DFT results

r²SCAN+rVV10 predicts that Pmc21 ScAlN2(100) [wurtzite (11-20)] on P63/mmc MgMoN2(0001) has an interface separation energy of 2.82 J m-2, a smallest cross-interface atomic separation of 1.95 Å and an interfacial dipole of -0.74 eV. As measured, V3Ge (Pm-3n) has a bulk modulus of 170 GPa (300 K). r2SCAN meta-GGA gives V3Ge [P4/mmm] a fractional change in magnetic moment per fractional change in volume of 5.90 and a bulk modulus B of 171 GPa. HISS gives ordered Cd0.5Hg0.5S [R3m, #160] (at 1.5 GPa) a computed minimum vertical band gap of 1.501 eV. an index that was given by hand gives ordered Ga0.5Al0.5Bi [I-42d, #122] (gap: HSE06, wavelength: 365, period: 100, width: 30, height: 150) (remark: a lower bound, with an index that was given by hand) a WGP ER (λ = 365 nm) of 67.6 dB. r²SCAN+rVV10 shifted to the HSE06 gap predicts that C11H13BrN2O2S2 [P-1] has a computed absorption onset relative to the band gap of 0.03 eV, a direct optical absorption onset E_onset at 10 μm⁻¹ of 2.99 eV, an absorption coefficient at 589 nm from direct transitions of 0.00 per μm and a maximum theoretical PV efficiency for a 0.5-micrometer-thick absorber (direct absorption only) of 4.9 %. r2SCAN meta-GGA gives MgAg2Au9 [P4/mmm, #123] an absorptive part of the interband relative permittivity at 0.5 eV of 88, an absorptive part of the interband relative permittivity at 0.75 eV of 27, an absorptive part of the interband relative permittivity at 1 eV of 11, an absorptive part of the interband relative permittivity at 1.25 eV of 6.9, an absorptive part of the interband relative permittivity at 1.5 eV of 4.6 and an absorptive part of the interband relative permittivity at 2 eV of 2.5. r²SCAN with spin–orbit coupling gives holes in CaCO3-IIIb [P-1] a maximum PF/τ at 300 K of 12 ×10¹⁰ W/(m K² s), a maximum PF/τ at 600 K of 15 ×10¹⁰ W/(m K² s) and a maximum PF/τ at 900 K of 15 ×10¹⁰ W/(m K² s). r²SCAN+rVV10 predicts that MgGa2Se4 [I-42m, #121] has a shortest Ga–Se distance of 2.43 Å and a shortest Mg–Se distance of 2.56 Å. HSE06 hybrid DFT gives KNa13LaTcSi4O20 [P1, #1] a computed VBM–CBM gap of 1.87 eV. As measured, ScP3O9 (I-43d) has a density of 2.53 g/cm³ (calculated from X-ray cell). r2SCAN meta-GGA predicts that ScP3O9 [Cc, #9] has an E_hull of 0.0 meV per atom, a cohesive energy of 5.74 eV/atom and a D_calc of 2.72 g cm⁻³. r2SCAN meta-GGA gives MgIn4Ga4 [I4/mmm] an average interband dielectric loss factor ε″ over the 800–2500 nm band of 98. r2SCAN meta-GGA gives Ru2Ge [Pnma, #62] a square root of the Fermi-surface average of v_F² of 2.79 10⁵ m/s. r2SCAN meta-GGA predicts that Sc7Mg5 [Cm] has a single-crystal elastic constant C44 of 27.3 GPa, a single-crystal elastic constant C55 of 21.2 GPa, a single-crystal elastic constant C66 of 25.4 GPa, a single-crystal elastic constant C15 of -0.8 GPa, a single-crystal elastic constant C25 of 0.0 GPa and a single-crystal elastic constant C35 of -0.1 GPa. r2SCAN meta-GGA gives Ti2SiN [P6_3/mmc, #194] a Vzz at the N nucleus of 0.11 ×10²¹ V/m², an asymmetry parameter of the electric field gradient at N of 0.00, a N quadrupolar coupling constant CQ (absolute value) of 0.055 MHz and a max. NQR freq. (N) of 0.041 MHz. r2SCAN meta-GGA predicts that α-Sr2GeN2 has a bulk modulus B of 69 GPa. r²SCAN with spin–orbit coupling predicts that electrons in Ba4In6O13 [Iba2, #45] (remark: The undoped crystal's own electrons and holes change the coefficient by 10 μV/K or more up to 10¹⁸ per cm³ at 900 K, and the second set's often at heavier doping and lower temperature too. Those values hang on the gap, and on giving electrons and holes the same relaxation time. r2SCAN usually makes a gap too narrow. HSE06 gives these bands a gap of 1.65 eV) has a thermoelectric power at 600 K and a carrier density of 1e+18 cm⁻³ of -424 μV/K, a thermoelectric power at 600 K and a carrier density of 1e+19 cm⁻³ of -232 μV/K and a thermoelectric power at 600 K and a carrier density of 1e+20 cm⁻³ of -82 μV/K. PET-MAD-S 1.6 (machine-learned potential) predicts that ordered Sr0.5Ca0.5O [P4/mmm, #123] (superlattice with a 3 + 3 repeat) has a lattice thermal conductivity at 300 K, averaged over x, y and z of 6.785 W/m·K, a lattice thermal conductivity perpendicular to the c axis at 300 K of 7.093 W/m·K, a lattice contribution to the c-axis thermal conductivity at 300 K of 6.170 W/m·K and a lattice thermal conductivity (κxx + κyy + κzz)/3 at 300 K with one isotope per element of 6.813 W/m·K. r²SCAN+rVV10 gives Al0.67Hf0.33O1.665 glass (remark: a learned potential made the glass) a material density of 5.68 g cm⁻³. r2SCAN meta-GGA gives SrMg2Cd4 [I4/mmm] an unscreened plasma frequency of 4.95 eV, an rms band velocity at the Fermi level of 9.33 ×10⁵ m/s, an electrical resistivity times electron MFP of 19.4 ×10⁻¹⁶ Ω m², a ħω_p,min of 4.76 eV, a largest principal plasma frequency of 5.31 eV and a resistivity × MFP along the best axis of 17.6 ×10⁻¹⁶ Ω m². r2SCAN meta-GGA predicts that Hf7P4 [C2/m, #12] has a volume of 17.8 Å³ per atom. r2SCAN meta-GGA gives HfMn4Al8 [I4/mmm, #139] a Hf-projected spin moment magnitude from a calculation with spin-orbit coupling of 0.27 μ_B, a Mn-projected spin moment magnitude from a calculation with spin-orbit coupling of 2.59 μ_B and a total spin magnetization with SOC of 9.46 μB per formula unit. r²SCAN+rVV10 predicts that Si0.59Ba0.28Mg0.13O1.59 glass (remark: a learned potential made the glass; this method failed its lab check; its conductivities tend to be low) has a thermal conductivity at 100 K from Allen-Feldman theory of 0.327 W/m·K, a thermal conductivity at 150 K from Allen-Feldman theory of 0.427 W/m·K, a thermal conductivity at 200 K from Allen-Feldman theory of 0.497 W/m·K, a thermal conductivity at 250 K from Allen-Feldman theory of 0.547 W/m·K, a thermal conductivity at 400 K from Allen-Feldman theory of 0.636 W/m·K and a thermal conductivity at 500 K from Allen-Feldman theory of 0.669 W/m·K. r2SCAN meta-GGA predicts that AgCu6VMo5O24 [P1, #1] has an E_hull of 13 meV per atom, a cohesive energy of 5.06 eV/atom and a D_calc of 4.53 g cm⁻³. Experimentally, GaSb (F-43m) has a highest zone-centre phonon of 225.6 cm⁻¹ (zinc blende, Raman scattering). r2SCAN meta-GGA predicts that zinc-blende GaSb [F-43m, #216] (remark: without LO-TO splitting) has a maximum zone-center phonon frequency (no LO-TO splitting) of 224 cm⁻¹. r2SCAN meta-GGA predicts that SrLa2O4 [Fd-3m] has a first moment of the normalized strontium partial phonon density of states of 130 cm⁻¹, a first moment of the normalized lanthanum partial phonon density of states of 138 cm⁻¹ and a first moment of the normalized oxygen partial phonon density of states of 318 cm⁻¹. r2SCAN meta-GGA gives La2Ni4As3P [P-4m2] a single-crystal elastic constant C11 of 203 GPa, a single-crystal elastic constant C12 of 86.7 GPa, a single-crystal elastic constant C13 of 88.0 GPa, a single-crystal elastic constant C33 of 203 GPa, a single-crystal elastic constant C44 of 72.6 GPa and a single-crystal elastic constant C66 of 49.9 GPa. HSE06 hybrid DFT gives a neutral P vacancy in CaFeIrP2 [I-4m2] (25-atom cell) a density of states N(E) averaged over approximately EF ± 0.4 eV of 0.276 states/eV per atom. Experimentally, HfC (Fm-3m) has a work function of 3.47 eV (298 K). r2SCAN meta-GGA gives the (111) NaCl-type HfC surface (outermost layer a half layer of Hf, subsurface C) a work function φ of 2.91 eV. r2SCAN meta-GGA predicts that beta-DyH2 has an absorptive part of the interband relative permittivity at 0.5 eV of 0.00, an absorptive part of the interband relative permittivity at 0.75 eV of 0.00, an absorptive part of the interband relative permittivity at 1 eV of 0.00, an absorptive part of the interband relative permittivity at 1.25 eV of 0.00, an absorptive part of the interband relative permittivity at 1.5 eV of 0.00 and an absorptive part of the interband relative permittivity at 2 eV of 0.08. r2SCAN meta-GGA predicts that TmWN3 [C2/c] has a ΔEf of -1.23 eV/atom. r2SCAN meta-GGA gives Ca2Rh4PtSb3 [P-4m2] an unscreened intraband plasma energy of 3.20 eV, a minimum Drude plasma frequency over polarization directions of 2.58 eV, an energy of the lowest plasmon mode of 13.99 eV, a LSPR quality factor −ε′/ε″ (λ = 633 nm) of 0.35, a percentage of solar radiation absorbed by an opaque slab of 43 % and a luminous transmittance of a 10 nm thick film of 31 %. r2SCAN meta-GGA predicts that Ca2PtGeSi2 [Fmmm, #69] has a maximum ρλ over the transport axes of 47.5 ×10⁻¹⁶ Ω m².